Compound; Symmetry; System; measured; Functional; Remark; Result
Ga8B9N9Se8; R-3m, rhombohedral; -; -; r2SCAN+rVV10; -; total magnetic moment per atom 0.00 μB per atom
S; R-3, rhombohedral; -; -; HSE06; -; calculated minimum direct energy gap 3.05 eV
gray As; R-3m, rhombohedral; nanosheet, 1 ML; bulk As (Cmce): band gap 0.29 eV (quoted from a scanning tunnelling study); HSE06; -; calculated direct band gap 2.827 eV
K2LiFeCl6; I4/mcm, tetragonal; -; -; r2SCAN+U+rVV10; -; "maximum local magnetic moment 3.97 μB; magnetic polarization J 0.00 T; lowest energy among non-FM spin configurations, referenced to FM -121 meV per magnetic atom"
PdGeSe; Pmn2_1, orthorhombic; -; -; r2SCAN+rVV10; -; E_f -0.41 eV atom⁻¹
NaAlGe; P4/nmm; -; -; PBEsol; doubtful; electronic density of states near the Fermi level (within about 0.2 eV) 0.149 states/eV per atom
BeCN2; Pc, monoclinic; -; -; r2SCAN; -; "m*e along the lightest axis 0.30 m₀; m*e along the heaviest axis 18.93 m₀; m*_DOS,e 1.63 m₀; vertical energy gap from the conduction band edge to the next band up 4.88 eV; closest approach in energy of the next band to the lowest conduction band in the vicinity of the CBM 4.16 eV; minimum eigenvalue of the hole effective-mass tensor 0.43 m₀"
Ga4GeSiS4; R3m, rhombohedral; -; -; r2SCAN+rVV10; -; "splitting between the top two valence bands at the VBM 0.00 eV; closest approach in energy of the next band to the lowest conduction band in the vicinity of the CBM 0.16 eV; minimum splitting between the top two valence bands near the VBM 0.00 eV; mean in-plane effective mass of electrons me* 0.35 m₀"
Cu2ZnO4; Fd-3m, cubic; -; -; r2SCAN; -; total magnetic moment per atom 0.57 μB per atom
TiSnS4; P2/m, monoclinic; nanosheet, 2-layer-thick film; -; PBE+D3(BJ); -; cleaving energy 0.42 J/m²
TmPd2Sn; Fm-3m, cubic; -; -; PBE; -; E_f -0.88 eV atom⁻¹
Heusler Ni2MnAl; -; -; -; PBE; -; "D_calc 6.82 g/cc; formation energy with respect to competing phases 16 meV/atom; atomisation energy per atom 4.60 eV atom⁻¹; density of states at the Fermi level 0.65 per eV per atom"
Al4SbP3; P-43m, cubic; -; -; PBE; -; V/N 23.0 Å3/atom
FrLi(N3)2; I-42d, tetragonal; -; -; HSE06; -; calculated VBM–CBM gap 5.64 eV
InGaP2(11-20); P3m1, trigonal; slab thickness = 10.0 Å; bulk Ga0.5In0.5P (alloy, F-43m): band gap 1.9 eV (298 K, direct, random alloy (disordered Ga/In)); PBEsol; -; calculated VBM–CBM gap 1.35 eV
CuAu-ordered GaAlAs2; P-4m2, tetragonal; -; -; r2SCAN, of the electrons alone, at long wavelengths; -; "birefringence 0.003; refractive index 3.109"
CsO; Immm, orthorhombic; ε_biax = -1.2% in the (001) plane; -; r2SCAN; -; "energy difference ΔE with respect to the unstrained lattice 1.551 meV/atom; ⟨σ∥⟩ (tension positive) -0.643 GPa"
LaCu2; P6/mmm, hexagonal; uniaxial [0001] strain of +1.6%; unstrained LaCu2 (P6/mmm): a = 4.345, c = 3.819 Å (diffraction); PBEsol; -; "length of lattice vector a 4.255 angstrom; lattice parameter c 3.810 angstrom; D_calc 7.394 g/cc; ⟨dNN⟩ 2.674 angstrom; shortest Cu–X distance (X in the first shell) 2.457 angstrom; largest Cu–ligand distance in the first coordination shell 2.457 angstrom"
TaMo3; Pm-3m, cubic; -; -; LDA; -; "electronic density of states near the Fermi level (within about 0.2 eV) 1.564 states/eV per atom; mean magnitude of the group velocity on the Fermi surface 3.410 10⁵ m/s"
Li2NiGe2; I41/amd; -; -; r2SCAN; -; "ω_max(Γ) without LO-TO splitting 480 cm⁻¹; lowest optical phonon frequency 99 cm⁻¹; root-mean-square vibrational frequency 270 cm⁻¹"
Nd2Si2O7; P2_1/c, monoclinic; -; density 5.01 g/cm³ (type G (pseudo-orthorhombic, P21/n), powder, 293 K, pycnometer); r2SCAN; -; "D_calc 5.55 g/cc; formation energy with respect to competing phases -36 meV/atom"
antifluorite Mg2Ge; Fm-3m, cubic; -; Debye temperature 492 K (from elastic constants measured by sound velocities at 80-300 K); PBEsol; -; "Poisson's ratio (Hill) 0.179; isotropic aggregate VP 5.969 km/s; transverse acoustic velocity vT in polycrystalline form 3.734 km/s; Debye temperature ΘD from the average sound velocity 440.8 K"
ScAlN2; P4/nmm, tetragonal; -; -; r2SCAN; -; calculated VBM–CBM gap 0.64 eV
WMoSe4; Pmmn; neutral Se-on-Mo antisite, 24-atom cell, from the pure elements; -; r2SCAN+rVV10; doubtful: it includes the strain energy of another functional's geometry; formation enthalpy 5.57 eV
NbRu2Al; P4/mmm, tetragonal; -; -; SevenNet-0 (machine-learned potential); without LO-TO splitting; ω_max(Γ) 312 cm⁻¹
Sr2Br3; P6_3mc, hexagonal; -; -; r2SCAN; -; total magnetic moment per atom 0.00 μB per atom
KRh2P2; I4/mmm; -; -; HSEsol; -; total magnetic moment per atom 0.00 μB per atom
monoclinic Cu2GeS3; Cc; -; -; PBE; -; V/N 18.9 Å3/atom
NaCa4; P6_3/mmc, hexagonal; -; -; r2SCAN; -; "maximum local magnetic moment 0.07 μB; magnetic polarization J 0.00 T; absolute value of the spin polarization at EF 0.0 %"
PbCd4HfO8; P2/m, monoclinic; -; -; PET-OMAD; -; (∂P/∂T)_V at 300 K (MLIP) 4.91 MPa/K
KSb; P2_1/c, monoclinic; -; -; r2SCAN+rVV10; -; "shear modulus G 8 GPa; E-modulus 21 GPa"
Tl2IBr; R-3m, rhombohedral; -; -; r2SCAN+rVV10; -; "shear modulus G 7 GPa; E-modulus 18 GPa"